{"compound": "ordered Ba0.5Ca0.5CO3", "space_group": "No. 11", "experiment": "highest zone-centre phonon = 1511 cm⁻¹ (295 K, Raman scattering)", "method": "r2SCAN meta-GGA", "remark": "without LO-TO splitting", "maximum zone-center phonon frequency (no LO-TO splitting) [cm^-1]": 1524}
{"compound": "Cu2SiS2Te", "space_group": "No. 44", "method": "DFT (PBEsol)", "remark": "doubtful", "low-frequency dielectric constant": 12.3}
{"compound": "CuAlSeTe", "space_group": "Cc", "method": "DFT (PBEsol)", "electron effective mass m* [mₑ]": 0.10}
{"compound": "Y2O3-doped SiO2 glass (24.2 mol% Y2O3)", "method": "a learned potential", "density [g cm⁻³]": 3.441, "number density of atoms [atoms/nm³]": 72.022, "average cation CN": 4.994}
{"compound": "Mg3Cu2Zn", "space_group": "P4/mmm", "method": "r2SCAN meta-GGA", "reflectivity (450 nm) [%]": 83, "reflectivity (550 nm) [%]": 87, "reflectivity (633 nm) [%]": 87, "reflectivity (650 nm) [%]": 86}
{"compound": "KI (110) [Fm-3m]/SiO2 (01-11) [P3_221] stack, coincidence cell 2", "method": "r2SCAN+rVV10 with HSE06 band edges", "valence band lineup (KI measured from SiO2) [eV]": 1.87, "conduction band lineup (KI measured from SiO2) [eV]": -1.28}
{"compound": "Ru3CoAgAl4", "space_group": "Fmm2", "system": "+3.6% biaxial strain in the (001) plane", "method": "HSE06 hybrid DFT", "total magnetic moment per atom [Bohr magnetons per atom]": 0.32}
{"compound": "C13H16N4O3", "space_group": "P-1", "method": "r2SCAN+rVV10 shifted to the HSE06 gap", "E_onset (direct absorption, α = 1/μm) [eV]": 4.83, "theoretical optical absorption onset relative to Eg [eV]": 0.06, "E_onset (direct absorption, α = 10/μm) [eV]": 4.84, "absorption coefficient at 589 nm from direct transitions [per μm]": 0.00, "limiting efficiency of a 0.5-micrometre-thick solar cell based on the direct absorption spectrum [%]": 0.0}
{"compound": "Mg23Ce6C", "space_group": "No. 225", "method": "r2SCAN meta-GGA", "density [g cm⁻³]": 3.10}
{"compound": "ordered Cs0.5K0.25Rb0.25Mg0.5Cd0.5Sb", "space_group": "No. 42", "system": "+2.4% uniaxial strain along [100], other dimensions held", "method": "DFT (PBEsol)", "E(ε) − E(0) [meV per atom]": 2.914, "σ_uniaxial (tensile > 0) [GPa]": 1.109}
{"compound": "AlB6P7", "space_group": "No. 146", "method": "HSE06 hybrid DFT", "theoretical band gap [eV]": 1.99}
{"compound": "TiRu4Ge3", "space_group": "I4/mmm", "method": "PET-OMat-S (machine-learned potential)", "volume [Å³/atom]": 14.0}
{"compound": "(110)-oriented NbTi7N8 surface", "space_group": "No. 225", "system": "top layer Ti4N4, then Ti3NbN4 and, on the other side, top layer Ti3NbN4, then Ti4N4", "method": "r2SCAN meta-GGA", "average surface energy [J/m2]": 2.89, "average isotropic surface stress (positive = tensile) [N/m]": 1.2}
{"compound": "IrFe5", "space_group": "No. 123", "method": "r2SCAN with spin–orbit coupling", "spin part of the magnetisation [T]": 2.33}
{"compound": "PdCu2Te6", "space_group": "No. 14", "method": "r2SCAN+rVV10", "ΔEf [eV per atom]": -0.05}
{"compound": "Sn2Cr", "space_group": "No. 180", "method": "optB88-vdW+SOC", "mean density of states in a window of roughly ±0.2 eV centred on EF [states/eV per atom]": 0.837, "largest local magnetic moment (spin contribution) [μ_B]": 3.494, "maximum absolute local orbital moment [μ_B]": 0.017}
{"compound": "Fe2Na2OSe2", "space_group": "No. 139", "system": "spins parallel", "method": "DFT-LDA", "theoretical band gap [eV]": 0.00}
{"compound": "Ga2ZnTa", "space_group": "No. 123", "method": "r2SCAN meta-GGA", "per-atom electron population of the occupied Ga(4p) states": 2.4, "DOS-weighted average of E − EF over occupied Ga 4p states [eV]": -4.88}
{"compound": "LuY3S4Te2", "space_group": "No. 2", "system": "P-1 order with 43% unlike pairs", "method": "r2SCAN meta-GGA", "volume [Å³/atom]": 29.8}
{"compound": "SnGaIn2Ba", "space_group": "No. 44", "method": "r2SCAN meta-GGA", "zz component of the Ba electric-field-gradient tensor in its principal axis system [×10²¹ V/m²]": -2.31, "ηQ(Ba)": 0.34, "magnitude of the Ba quadrupole coupling constant [MHz]": 13.2, "highest Ba NQR frequency [MHz]": 6.73, "zz component of the Ga electric-field-gradient tensor in its principal axis system [×10²¹ V/m²]": 5.28, "ηQ(Ga)": 0.80}
{"compound": "(010)-oriented Pt2Ba3O7 surface", "space_group": "No. 9", "system": "top layer BaO, then BaPt", "method": "r2SCAN meta-GGA", "site-projected magnetic moment of the outermost Pt atoms [μ_B]": 0.82}
{"compound": "GaRh", "space_group": "No. 221", "system": "no spin", "method": "r2SCAN meta-GGA", "volume [Å³/atom]": 13.8}
{"compound": "MnRbSe2", "space_group": "No. 119", "method": "r2SCAN+rVV10", "worst-axis resistivity scaling figure of merit ρ0 × λ [×10⁻¹⁶ Ω m²]": 110, "current spin polarization [%]": 100}
{"compound": "orthorhombic CoTe2", "space_group": "Pnnm", "system": "(010) surface", "method": "r2SCAN meta-GGA", "γ_surf [J/m2]": 0.45}
{"compound": "Nb5WC3N3", "space_group": "P3m1", "method": "r2SCAN meta-GGA", "volume [Å³/atom]": 10.8}
{"compound": "Ga7PdBa2", "space_group": "No. 115", "method": "r2SCAN meta-GGA", "total magnetic moment per atom [Bohr magnetons per atom]": 0.00}
{"compound": "Cu3Pt2Sr", "space_group": "No. 191", "method": "BEEF-vdW", "volume [Å³/atom]": 17.9}
{"compound": "Cd5S4Se", "space_group": "Cm", "method": "SevenNet-0 (machine-learned potential)", "min. optical phonon freq. at Γ (imag. as negative) [cm^-1]": 38.29}
{"compound": "Zr2CuNaSe5", "space_group": "No. 63", "method": "r2SCAN meta-GGA", "ΔEf [eV per atom]": -1.37}
{"compound": "ordered GeS0.4Se0.4Te0.2", "space_group": "No. 160", "method": "DFT (PBEsol)", "orientationally averaged effective hole mass (harmonic average) [mₑ]": 0.204, "Hill shear modulus [GPa]": 30.60, "E_VRH [GPa]": 76.01, "elastic stiffness coefficient c11 [GPa]": 117.6, "elastic stiffness coefficient c12 [GPa]": 27.32}
{"compound": "CuSrN", "space_group": "No. 131", "method": "MACE-MPA-0 (machine-learned potential)", "bulk modulus B0 [GPa]": 78}
{"compound": "grossite Al4CaO7", "method": "r2SCAN meta-GGA", "(∂Eg/∂T)_V at room temperature [meV/K]": -1.10, "explicit (electron-phonon) part of the zero-point shift of Eg [meV]": -722, "electron-phonon renormalization of the band gap at room temperature (fixed lattice) [meV]": -907}